compound & symmetry & case & functional & result & experimental value \\
\hline
TlSbO3 & Fd-3m & - & r²SCAN & mass per unit volume 8.32 g/cm³; energy above the convex hull of competing phases 74 meV atom⁻¹; cohesive energy of the solid 3.95 eV/atom & - \\
As1 B1 Ga1 Sb1 & R3m & (0001)-plane biaxial strain: +1.6% & r²SCAN & lattice parameter a 3.918 angstrom; c-axis lattice parameter 19.03 angstrom; mass per unit volume 5.460 g/cm³; mean nearest-neighbour (NN) spacing 2.243 angstrom; shortest bond length from As to its first coordination sphere 2.084 angstrom; distance from arsenic to the furthest atom in its first coordination sphere 2.084 angstrom & - \\
alpha-BiFeO$_3$ & - & - & HSE06 & volume per atom 12.6 Å3/atom & volume = 12.36 Å³/atom (296 K, diffraction) \\
Be2C & Fm-3m & +1.6% uniaxial strain along [111] & PBEsol & G$_{Hill}$ 231.2 GPa; VRH Young's modulus 499.5 GPa; strain energy per atom 2.063 meV atom⁻¹; uniaxial stress (tension positive) 7.087 GPa; Poisson's ratio (Hill) 0.080 & unstrained Be2C (Fm-3m): Young's modulus = 317 GPa, Poisson's ratio = 0.1 \\
Au1 Bi1 Li1 & F$\bar{4}$3m & - & r²SCAN & net spin moment 0.00 μB per atom & - \\
rock-salt DySb & - & - & PBEsol, quasi-harmonic to first order & PBEsol mean coefficient of linear thermal expansion (CLTE) between 300 and 1000 K 10.3 ppm/K; direction-averaged linear CTE at 300 K from PBEsol 10.1 ppm/K; mode-averaged Grüneisen parameter at 300 K calculated with the PBEsol functional 1.40; α$_V$ B$_T$ (300 K, PBEsol) 2.00 MPa/K & - \\
CaSe & Fm-3m & on the lattice of CaS & PBE0@PBE & calculated energy gap 3.35 eV & unstrained CaSe (Fm-3m): band gap = 3.85 eV \\
Cl4 Se1 Sr3 & P2$_1$/m & - & PBE & mass per unit volume 3.28 g/cm³; energy above the convex hull of competing phases 30 meV atom⁻¹; cohesive energy of the solid 4.04 eV/atom & - \\